Calculated properties

r2SCAN+rVV10 run on KSb2 [C2/m] finished: Bader volume averaged over K sites = 23.4 Å3, Bader volume averaged over Sb sites = 40.9 Å3
DFT (r2SCAN) run on La6RhO12 [R-3] finished: single-crystal elastic constant C15 = -1.9 GPa
AM05 run on Sb5O7I [P21/c] (remark: it relaxed far from the starting structure) finished: a-axis length = 6.885 Å, lattice constant b = 12.981 Å, length of lattice vector c = 13.589 Å, unit-cell angle β = 121.65 °
DFT (r2SCAN) run on double perovskite Ca2ScNbO6, at a temperature of 600 K finished: phonon frequency below which 50% of the heat is carried = 85 cm⁻¹, phonon frequency below which 90% of the heat is carried = 287 cm⁻¹
DFT (r2SCAN) run on HoSe2 [P4/nmm], (100) surface, ending in half a plane of HoSe2 over HoSe2 finished: outward relaxation of surface Ho atoms relative to the slab center = -0.45 Å
DFT-PBEsol run on AuMg3Zn2 [Amm2] finished: E_form = -0.24 eV per atom
hybrid DFT (HSE06) run on CdZn3O4 [R3m] finished: calculated E_gap = 1.63 eV; vs experimental value: CdZn3O4 (alloy, P63mc): band gap 2.46 eV (film, near-band-edge luminescence)
DFT-PBEsol run on SrCaN4 [C2], +2% uniaxial strain along [010] finished: lowest optical phonon frequency at Γ (imaginary shown as negative) = 143.2 cm⁻¹
DFT (r2SCAN) run on C15 NbCr2 [Fd-3m], at a temperature of 300 K finished: phonon frequency below which 50% of the heat is carried = 111 cm⁻¹, phonon frequency below which 90% of the heat is carried = 239 cm⁻¹
DFT (r2SCAN) run on GdCu2ScO4 [P-3m1] finished: E_hull = 85 meV per atom, E_coh = 5.88 eV per atom, calculated density = 5.67 g/cc
r2SCAN+U run on Fe8V7O24 [P1] finished: calculated density = 4.91 g/cc, E_compound − E_competing phases = 54 meV per atom
DFT (r2SCAN) run on CuGaTeS [Cc], (010) surface, ending in Cu over TeS, from the bulk band edges finished: valence band maximum below the vacuum level = 5.05 eV